[GW (G0W0@PBE)] Sn6H18F2N2Pd in C2/m, at 1.5 GPa: computed band gap = 3.5 eV
[DFT-PBEsol] Ti3CoPd2 in P4/mmm, tetragonal, neutral Vac_Pd, 24-site supercell: mean outward shift of the defect site's first shell of neighbours = -0.020 Å, largest shift of a host atom = 0.090 Å
[PBEsol + SOC] HfTi2N in Cmmm, orthorhombic: resistivity at 300 K = 19 μΩ cm
[perturbation theory (r2SCAN)] Ag2MgGeSe4 in I-4, tetragonal: electronic permittivity, as AMSET was given it = 7.1
[DFT-PBEsol] rhombohedral BaTiO3 (remark: without LO-TO splitting): highest zone-center phonon frequency = 517 cm⁻¹ [lab value: highest zone-centre phonon = 522 cm⁻¹ (single crystal, Raman scattering)]
[DFT-PBEsol] VAsSiO in Pmma: net magnetic moment = 0.3 μB per atom
[DFT (r2SCAN)] Zn3(AsO4)2 in C2/c, monoclinic: field gradient Vzz (As) = 4.08 ×10²¹ V/m², field gradient's asymmetry (As) = 0.70, quadrupole coupling size (As) = 30.7 MHz, highest NQR line (As) = 16.6 MHz
[DFT (r2SCAN)] Y(CH3ON)2(HCO2)3 in C2: mean phonon frequency (N) = 642 cm-1, mean phonon frequency (H) = 1667 cm-1, mean phonon frequency (Y) = 184 cm-1, mean phonon frequency (C) = 908 cm-1, mean phonon frequency (O) = 471 cm-1
[DFT (r2SCAN)] YN in P63/mmc, hexagonal, at 300 kelvin: median speed (heat carriers along the worst direction) = 2.8 km/s, median lifetime (heat carriers along the worst direction) = 33 ps
[hybrid DFT (HSE06)] PdTe2 in Cmc21, orthorhombic: computed layer band gap = 0.44 eV
[hybrid DFT (HSE06)] CdZn2SeTe2 in P3m1, trigonal: computed smallest direct gap = 1.028 eV, hole mass (harmonic mean over directions) = 0.280 m_e
[DFT (r2SCAN)] Nb12O29 in C2/m (remark: the magnetic order is undecided): net magnetic moment = 0.0 μB per atom
[SG4] Ti5Pd in Cmmm, orthorhombic (remark: doubtful: it includes the strain energy of another functional's geometry): formation energy = -0.2 eV per atom
[DD-RSH-CAM] tetragonal AgGaS2, S_i: transition level above valence band (+1/0) = 0.70 eV, transition level below conduction band (+1/0) = 2.10 eV
[DFT (r2SCAN)] Fe5ZnAl6 in Cmmm, orthorhombic: plasma frequency = 2.46 eV, rms Fermi velocity = 2.96 ×10⁵ m/s, resistivity times mean free path = 25.6 ×10⁻¹⁶ Ω m², lowest plasma frequency = 2.24 eV, highest plasma frequency = 2.61 eV, resistivity times mean free path along best axis = 21.9 ×10⁻¹⁶ Ω m²
[TM] Ga2SSe2 in P-3m1, trigonal (remark: doubtful: it includes the strain energy of another functional's geometry): formation energy = -0.5 eV per atom